Simulation summary

formula  symmetry  theory  remark  result  measured
Ge1 Li1 Sc1 Se3  P2_1/m  HSE  -  calculated E_g (direct) 1.75 eV; calculated band gap including spin-orbit coupling 1.62 eV  -
Ba1 P6 Pt4  C2/c  HSE  -  calculated E_g (direct) 1.14 eV; calculated band gap including spin-orbit coupling 1.04 eV; calculated SOC-corrected minimum direct gap 1.18 eV  -
KLiBeS2  I-4m2  HSE  -  calculated E_g (direct) 4.24 eV; calculated band gap including spin-orbit coupling 4.19 eV  -
Tm2S2ICl  Pmm2  HSE  4f levels left out  calculated E_g (direct) 3.49 eV; calculated band gap including spin-orbit coupling 3.35 eV; calculated SOC-corrected minimum direct gap 3.35 eV  -
Br8 Ce2 Cu1  P1  HSE  -  calculated E_g (direct) 2.07 eV  -
SnS2  I-42d  HSE  -  calculated E_g (direct) 2.79 eV; calculated band gap including spin-orbit coupling 2.78 eV; calculated SOC-corrected minimum direct gap 2.78 eV  SnS2 (P-3m1): smallest direct gap = 2.88 eV (optical measurement), band gap = 2.2 eV (298 K, direct)
B1 H12 N4 Na1  Cc  HSE  -  calculated E_g (direct) 6.80 eV; calculated band gap including spin-orbit coupling 6.78 eV  -
Ca1 Cu2 F8 Ga1  C2/m  HSE  -  calculated E_g (direct) 0.23 eV  -
Fr2TlCoF6  Immm  HSE  -  calculated E_g (direct) 2.84 eV; calculated band gap including spin-orbit coupling 2.81 eV  -
beta-Cu2P2O7  C2/m  HSE  -  calculated E_g (direct) 4.34 eV  -
Ni1 O24 P6 Ti3 V2  R3  HSE  -  calculated E_g (direct) 1.75 eV  -
Cu2MnSnSe3S  Cm  HSE  -  calculated E_g (direct) 0.97 eV; calculated band gap including spin-orbit coupling 0.95 eV  -
Cl6 In1 Np1 Rb1  P4_2nm  r²SCAN+rVV10  -  calculated E_g (direct) 1.40 eV; calculated band gap including spin-orbit coupling 1.32 eV  -
As1 Br1 Hg3 S4  P6_3mc  MS2  -  calculated E_g (direct) 2.03 eV  -
O4 Pb1 Zr1  I4_1/a  HSE  -  calculated E_g (direct) 3.00 eV; calculated band gap including spin-orbit coupling 3.02 eV  -
Cl1 H1 I1 La1  P6_3mc  HSE  -  calculated E_g (direct) 4.59 eV; calculated band gap including spin-orbit coupling 4.24 eV; calculated SOC-corrected minimum direct gap 4.29 eV  -
N8 Si5 Sr2  Pmn2_1  rev-vdW-DF2  -  calculated E_g (direct) 3.17 eV  band gap = 4.68 eV (orthorhombic, powder, diffuse reflection spectroscopy)
CaBiCoSc2I4  R3m  HSE  -  calculated E_g (direct) 1.47 eV; calculated band gap including spin-orbit coupling 1.08 eV  -
ordered MgSe0.2S0.8  I4/mmm  HSE  -  calculated E_g (direct) 3.68 eV  -
Li2 Se2 Zn1  P4_2/nmc  HSE  -  calculated E_g (direct) 2.76 eV; calculated band gap including spin-orbit coupling 2.63 eV  -
Ba4RhRe2O12  R3m  HSE  -  calculated E_g (direct) 0.76 eV  -
InGe3Te  R-3m  HSE  -  calculated E_g (direct) 0.41 eV; calculated band gap including spin-orbit coupling 0.30 eV  -
ordered Ba0.5Sr0.5Be2N2  P4/mmm  HSE  -  calculated E_g (direct) 1.96 eV; calculated band gap including spin-orbit coupling 1.91 eV  -
As1 Li1 Sr1  Pnma  HSE  -  calculated E_g (direct) 1.71 eV; density ρ 4.05 g/cm3; decomposition energy (negative if stable) -62 meV per atom  -